crystal, space group, theory, result, expt.
Cs6U5O12(AsO4)4, P-1, r2SCAN shifted to the HSE06 gap + spin-orbit coupling, static refractive index n(0) 1.76; electronic part of the relative permittivity (εel) 3.09; 589 nm refractive index 1.79; long-wavelength birefringence 0.078; birefringence Δn at 589 nm 0.065; V-number 32, -
Sr2YBiO6, P21/c, r2SCAN shifted to the HSE06 gap, static refractive index n(0) 1.97; electronic part of the relative permittivity (εel) 3.89; 589 nm refractive index 2.02; long-wavelength birefringence 0.013; birefringence Δn at 589 nm 0.013; V-number 26, -
Lu2Mo3O12, P-421m, r2SCAN shifted to the HSE06 gap, static refractive index n(0) 1.94; electronic part of the relative permittivity (εel) 3.77; 589 nm refractive index 1.99; long-wavelength birefringence 0.029; birefringence Δn at 589 nm 0.032; V-number 29, -
CdZrF6, Fm-3m, r2SCAN shifted to the HSE06 gap, static refractive index n(0) 1.41; electronic part of the relative permittivity (εel) 2.00; 589 nm refractive index 1.42; V-number 73; optical absorption edge at 1 μm⁻¹ (direct transitions only) 8.87 eV; calculated absorption edge offset above Eg 0.67 eV, -
CuPaBO5, C2/c, r2SCAN shifted to the HSE06 gap, static refractive index n(0) 2.05; electronic part of the relative permittivity (εel) 4.22; 589 nm refractive index 2.10; long-wavelength birefringence 0.129; birefringence Δn at 589 nm 0.142; V-number 30, -
Ba5Si2N6, P212121, r2SCAN shifted to the HSE06 gap, static refractive index n(0) 2.38; electronic part of the relative permittivity (εel) 5.66; 589 nm refractive index 2.55; long-wavelength birefringence 0.078; birefringence Δn at 589 nm 0.106; optical absorption edge at 1 μm⁻¹ (direct transitions only) 2.69 eV, -
Sc(HCO2)3, R-3c, r2SCAN+rVV10 shifted to the HSE06 gap, static refractive index n(0) 1.64; electronic part of the relative permittivity (εel) 2.70; 589 nm refractive index 1.66; long-wavelength birefringence 0.250; birefringence Δn at 589 nm 0.268; V-number 43, -
GeS, Cmcm, r2SCAN+rVV10 shifted to the HSE06 gap, static refractive index n(0) 4.25; electronic part of the relative permittivity (εel) 18.1; 589 nm refractive index 6.44; long-wavelength birefringence 1.426; birefringence Δn at 589 nm 3.786; optical absorption edge at 1 μm⁻¹ (direct transitions only) 1.52 eV, "GeS (Pnma): refractive index 3.5 (single crystal, 298 K, zero-frequency limit, electronic part only), electronic permittivity 14.8 (along c)"
Ca2NAt, R-3m, r2SCAN shifted to the HSE06 gap, static refractive index n(0) 2.38; electronic part of the relative permittivity (εel) 5.66; 589 nm refractive index 2.56; long-wavelength birefringence 0.056; birefringence Δn at 589 nm 0.058; optical absorption edge at 1 μm⁻¹ (direct transitions only) 2.66 eV, -
C4H4Br2O2, Pbca, r2SCAN+rVV10 shifted to the HSE06 gap, static refractive index n(0) 1.73; electronic part of the relative permittivity (εel) 2.99; 589 nm refractive index 1.76; long-wavelength birefringence 0.143; birefringence Δn at 589 nm 0.154; V-number 35, -
RbS2, I-42d, r2SCAN+rVV10 shifted to the HSE06 gap, static refractive index n(0) 1.93; electronic part of the relative permittivity (εel) 3.72; 589 nm refractive index 2.01; long-wavelength birefringence 0.186; birefringence Δn at 589 nm 0.227; V-number 14, -
RbTlCdSe2, C2/m, r2SCAN+rVV10 shifted to the HSE06 gap, static refractive index n(0) 2.41; electronic part of the relative permittivity (εel) 5.82; 589 nm refractive index 2.66; long-wavelength birefringence 0.102; birefringence Δn at 589 nm 0.204; optical absorption edge at 1 μm⁻¹ (direct transitions only) 2.45 eV, -
Bi2TeSeBr2, P3m1, r2SCAN shifted to the HSE06 gap + spin-orbit coupling, static refractive index n(0) 3.32; electronic part of the relative permittivity (εel) 11.0; 589 nm refractive index 3.66; long-wavelength birefringence 0.489; birefringence Δn at 589 nm 0.364; optical absorption edge at 1 μm⁻¹ (direct transitions only) 0.70 eV, -
Rb2LiScCl6, Fm-3m, r2SCAN+rVV10 shifted to the HSE06 gap, static refractive index n(0) 1.73; electronic part of the relative permittivity (εel) 2.99; 589 nm refractive index 1.76; V-number 37; optical absorption edge at 1 μm⁻¹ (direct transitions only) 5.46 eV; calculated absorption edge offset above Eg 0.11 eV, -
weberite-type Dy3TaO7, C2221, r2SCAN shifted to the HSE06 gap, static refractive index n(0) 1.99; electronic part of the relative permittivity (εel) 3.98; 589 nm refractive index 2.03; long-wavelength birefringence 0.054; birefringence Δn at 589 nm 0.059; V-number 41, -
AgFe2GaTe4, I-42m, r2SCAN+rVV10 shifted to the HSE06 gap, static refractive index n(0) 2.85; electronic part of the relative permittivity (εel) 8.11; 589 nm refractive index 3.39; long-wavelength birefringence 0.016; birefringence Δn at 589 nm 0.059; optical absorption edge at 1 μm⁻¹ (direct transitions only) 2.09 eV, -